First-principles data

Experiment gives FeSb (P63/mmc) a formation enthalpy of -10 kJ/mol (298 K). GGA-PBEsol predicts that FeSb (P63/mmc) has a heat of formation of -0.04 eV atom⁻¹.

r²SCAN gives MAX-phase Mo2GaC a magnetization M of 0.00 μB/atom.

Measurements on LuVO4 (I41/amd) at ambient pressure find a band gap of 3.79 eV (normal-incidence reflectance maximum). optB88-vdW predicts that zircon-type lutetium orthovanadate (at 3 GPa) has a calculated electronic band gap of 2.91 eV.

r²SCAN gives SrIrN (P4_2/mmc, tetragonal) an electron-phonon resistivity at 300 K of 4.4 uOhm cm.

r2SCAN+rVV10 predicts that Sr2Mg2P2Te (R-3m, rhombohedral) has a calculated electronic band gap of 1.62 eV.

GGA-PBEsol predicts that hexagonal close-packed potassium (remark: doubtful) has an average nearest-neighbor distance ⟨d_NN⟩ of 4.645 Å, a unit-cell parameter a of 4.652 Å, a cell length c of 7.579 Å and a smallest separation between any potassium atom and another atom of 4.645 Å.

As measured, PdCu (Pm-3m) has a = 2.96 Å (β, cP2). GGA-PBEsol gives B2 PdCu (Pm-3m, cubic) a unit-cell parameter a of 2.961 Å, a mass density of 10.87 g/cm3, an average nearest-neighbor distance ⟨d_NN⟩ of 2.565 Å, a minimum first-shell distance around Cu of 2.565 Å and a longest Cu–neighbour distance in the first coordination sphere of 2.565 Å.

r2SCAN+rVV10 predicts that CsIn4Bi3 (P4/mmm, tetragonal) has a heat of formation of -0.13 eV atom⁻¹.